Task: estimate the PBEsol+D3(BJ) result for zinc-blende InP (F-43m) (at 8 GPa).
Answer: cell volume per atom 23 Å³/atom
In the lab, InP (F-43m) at ambient pressure shows a volume of 25.27 Å³/atom (diffraction).

Task: estimate the PBEsol result for cubic CeNi2 (No. 227).
Answer: log10 of the Kondo temperature T_K in K 3.7, empty-shell (4f⁰) fraction of cerium in the Kondo model 41 % and 4f hybridization strength averaged over the 3 eV below the Fermi level 253 meV

Task: estimate the PW91 result for hexagonal diamond Si (P63/mmc).
Answer: cell volume per atom 20 Å³/atom
In experiments on Si (Fd-3m), the volume is 20.02 Å³/atom (diffraction).

Q: What does r2SCAN give for NbWCo6 (P-6m2)?
A: The lowest optical phonon frequency at Γ (imaginary shown as negative) is 121.3 cm^-1.

Task: estimate the r2SCAN result for Zr3NbFe8 (R3m).
Answer: r.m.s. velocity on the Fermi surface 2.99 10⁵ m/s and difference in squared plasma frequency (majority spin minus minority spin) 0.5 eV²

Task: estimate the r2SCAN result for trigonal Cs2Au2Bi (No. 164).
Answer: formation energy -0.4 eV atom⁻¹

Task: estimate the r2SCAN result for orthorhombic NiSiP2 (No. 71).
Answer: mass per unit volume 4.12 g/cc, energy relative to the most stable decomposition products 174 meV atom⁻¹, cohesive energy 4.22 eV atom⁻¹ and density of states at the Fermi level 0.28 per eV per atom

Q: What does HSE06 give for rhombohedral InP3 (No. 166)?
A: The calculated energy gap is 0.0 eV.